Simulation summary

r2SCAN predicts that CsCl-type MgAg has an electronic DOS in a window of about ±0.2 eV centered on the Fermi energy of 0.269 states/eV per atom, a Fermi-surface average of v_F of 13.26 10⁵ m/s, a direction-averaged ω_p of 8.615 eV and a directionally averaged resistivity–mean free path product of 9.295 10⁻¹⁶ Ω m².

PBE+D3(BJ) gives a 2D sheet of TiRhCl6 [C2, #5] (2 monolayers) a cleaving energy of 0.24 J m⁻².

r2SCAN+U gives Rb3U4O13 [Cmcm] a crystallographic density D_x of 7.49 g/cm^3 and an energy above the convex hull of competing phases of 133 meV per atom.

r2SCAN+D4 gives MoSeS (molybdenum sulfide selenide) [P3m1, #156] a crystallographic density D_x of 5.89 g/cm^3.

Experimentally, Cu2ZnSiS4 (Pmn21) has a volume of 18.26 Å³/atom (296 K, diffraction). HSE06 predicts that wurtz-stannite copper zinc silicon sulfide has an average volume per atom of 18.3 A^3/atom.

r2SCAN+rVV10 predicts that the (0001) surface of Ra3BiBO3 [R3m] (remark: may be polar) has a γ_surf of 0.66 J m⁻².

r2SCAN predicts that HfMoC [P3m1] has a wavenumber of the lowest-lying optical phonon at the Brillouin zone centre (negative if imaginary) of 122.5 cm⁻¹.

HSE06 predicts that Na2ZnSiSe4 [I-4] has a theoretical lowest direct bandgap of 3.26 eV.

r2SCAN+rVV10 gives NaTlAl2Se4 [I422] a static dielectric constant of 17.5.

the Bethe-Salpeter equation (on r2SCAN's bands) predicts that CsInBr3 [Fm-3m] (gap: G0W0) has a S_1 exciton binding energy (BSE) of 0.258 eV, an E(first bright exciton) − E(S_1) of 17 meV, a total oscillator strength per unit volume of the lowest-energy bright exciton of 4.77 per nm³, a f_osc (first bright exciton, optimal polarization) of 4.8 per nm³ and an energy of the lowest singlet exciton relative to the lowest triplet of 69.5 meV.

SevenNet-0 (machine-learned potential) predicts that CuTaW2 [P4mm] has a wavenumber of the lowest-lying optical phonon at the Brillouin zone centre (negative if imaginary) of 77.74 cm⁻¹.

In the lab, GdNi (Cmcm) shows a volume of 20.62 Å³/atom (diffraction). r2SCAN gives GdNi [Cmcm, #63] an average volume per atom of 20.4 A^3/atom.

HSE06 gives InAlSb2 [P-4m2] (-2.25% biaxial strain in the (001) plane) a theoretical minimum direct band gap of 1.375 eV.

r2SCAN+rVV10 predicts that Cs2AuSb [Cmcm, #63] has a crystallographic density D_x of 5.97 g/cm^3, an energy above the convex hull of competing phases of -35 meV per atom and an atomisation energy per atom of 2.66 eV per atom.

r2SCAN+U+rVV10 predicts that NaFe2O4 [P-1, #2] has a crystallographic density D_x of 3.96 g/cm^3 and an energy above the convex hull of competing phases of 79 meV per atom.

r2SCAN+rVV10 predicts that Cs2BaCl4 [I-42d] has a formation energy of -2.60 eV per atom.